tetragonal Ag2 Mg1 S4 Si1 (space group No. 121), free carriers (electrons) by HSE06+SOC -> highest power factor over relaxation time (300 K) 2.1 ×10¹⁰ W/(m K² s), highest power factor over relaxation time (600 K) 5.6 ×10¹⁰ W/(m K² s), highest power factor over relaxation time (900 K) 10 ×10¹⁰ W/(m K² s)
tetragonal silver zinc tin sulfide (Ag2ZnSnS4) (space group No. 82), Sn_Zn, growth conditions most conducive to defect formation by r²SCAN with HSE06 band edges (remark: further charges may be stable) -> formation energy with Fermi level at valence band top (charge +2) -0.87 eV, formation energy with Fermi level at valence band top (charge +1) 0.03 eV, formation energy with Fermi level at valence band top (charge 0) 1.05 eV
triclinic Fe2 Nb3 V4 (space group No. 2) by r²SCAN -> states at the Fermi level per eV per atom of its element (Nb 4d) 0.64, states at the Fermi level per eV per atom of its element (V 3d) 0.82, states at the Fermi level per eV per atom of its element (Fe 3d) 0.68
monoclinic K1 La1 O3 Pd1 (space group No. 12) by r²SCAN+SOC (remark: The undoped crystal's own electrons and holes change the coefficient by 10 μV/K or more up to 10¹⁹ per cm³ at 600 K and up to 10²⁰ at 900 K, and the second set's often at heavier doping and lower temperature too. Those values, of which some even have their sign reversed, hang on the gap, and on giving electrons and holes the same relaxation time. r2SCAN usually makes a gap too narrow. HSE06 gives these bands a gap of 2.19 eV) -> undoped conductivity over relaxation time (600 K) 0.032 ×10¹⁸ per Ω m s, undoped conductivity over relaxation time (900 K) 0.47 ×10¹⁸ per Ω m s
rhombohedral calcium selenite (CaSeO3) (space group No. 148), temperature: 300 by HSE -> lattice thermal conductivity in its best direction at 300 K by the Boltzmann equation in HSE06 2.64 W/(m K), mean lattice thermal conductivity with one isotope of each element at 300 K by the Boltzmann equation in HSE06 2.36 W/(m K), share of the heat-carrying phonons' scattering that is by four-phonon collisions at 300 K by the Boltzmann equation in HSE06 14.0 %, free path beyond which half of the heat is carried at 300 K by the Boltzmann equation in HSE06 27.3 nm, lattice thermal conductivity along a at 300 K by the Boltzmann equation in HSE06 2.21 W/(m K), lattice thermal conductivity along b at 300 K by the Boltzmann equation in HSE06 2.21 W/(m K)
monoclinic Fe1 Np1 O5 Sr1 (space group No. 15) by r²SCAN+U -> energy above hull 101 meV/atom, density 6.29 g/cm³, formation energy with spin-orbit coupling -2.884 eV/atom
monoclinic Ir1 Pd3 Te8 (space group No. 12) by r²SCAN+rVV10 -> electrons per atom (filled shells, Te 5p) 4.1, band centre from the Fermi level (filled shells, Te 5p) -3.49 eV
Ge3TeSe2 (space group P3m1), Te on Ge's site, site 1b at 1/3 2/3 0.32 by r²SCAN+rVV10 with HSE06 band edges (remark: further charges may be stable) -> zero phonon line (electron capture at charge +2) 0.37 eV, relaxation energy (electron capture at charge +2) 0.23 eV, mean phonon energy (electron capture at charge +2) 11 meV, lower bound on the Huang Rhys factor (electron capture at charge +2) 20.9, classical barrier to nonradiative capture (electron capture at charge +2) 0.02 eV
triclinic In2 Se1 Te3 Zn1 (space group No. 1), Li_Zn by HSE -> transition level above valence band (0/-1) 0.04 eV, transition level below conduction band (0/-1) 1.60 eV
tetragonal P1 S1 U1 (space group No. 129) by GGA-PBEsol -> lattice constant a 3.713 Å, lattice constant c 7.767 Å; vs observed: a = 3.813, c = 7.981 Å (diffraction)
Zr2RhB6 (space group Pbam) by r²SCAN -> plasma frequency 2.37 eV, rms Fermi velocity 3.37 ×10⁵ m/s, resistivity times mean free path 32.5 ×10⁻¹⁶ Ω m², lowest plasma frequency 2.07 eV, highest plasma frequency 2.60 eV, resistivity times mean free path along best axis 27.0 ×10⁻¹⁶ Ω m²
alpha-zinc metaphosphate(110) by r²SCAN -> surface ionization energy 8.19 eV
hexagonal Ge1 Ir1 (space group No. 194) by r²SCAN -> shear modulus 78 GPa, Young's modulus 209 GPa
Ba6SnNb4O18 (space group R-3m) by HSE -> calculated least direct gap 4.77 eV, calculated band gap with spin-orbit coupling 4.76 eV, calculated least direct gap with spin-orbit coupling 4.76 eV
Y4IrSe2 (space group Cmcm) by r²SCAN+rVV10 -> volume 25.2 Å³/atom
AlLaCu (space group P4/nmm) by GGA-PBEsol -> energy of formation -0.32 eV/atom
ferroelectric orthorhombic hafnium oxide, Ca_Hf by r²SCAN with HSE06 band edges (remark: further charges may be stable) -> emission width at 300 K (electron capture at charge -1) 0.66 eV
tetragonal Al1 Cu2 Ta1 (space group No. 123) by HSE -> density of states within about 0.2 eV of the Fermi level 0.462 states/eV per atom, mean Fermi velocity 4.506 10⁵ m/s
cubic Ag3 Na1 S4 Ti1 (space group No. 215) by PET-OMat-S (machine-learned potential) -> energy of formation -0.73 eV/atom
a-Ga13S71Si16 by r²SCAN+D3 (remark: a learned potential made the glass) -> formation energy -0.481 eV/atom
orthorhombic Cu1 Ti1 Zn6 (space group No. 38) by r²SCAN -> resistivity times mean free path along worst axis 21.8 ×10⁻¹⁶ Ω m²
monoclinic Ca1 Cd2 Rb2 S4 (space group No. 12) by r²SCAN+rVV10 -> distance to the next valence band 0.11 eV
monoclinic As4 Hf1 Ni4 Zr2 (space group No. 6) by r²SCAN -> mean Bader charge (Hf) 1.69 e, mean Bader charge (Zr) 1.58 e, mean Bader charge (Ni) -0.21 e, mean Bader charge (As) -1.00 e
La5SnSi2 (space group I4/mcm) by r²SCAN -> magnetisation 0.053 T, spin polarisation at Fermi level 53 %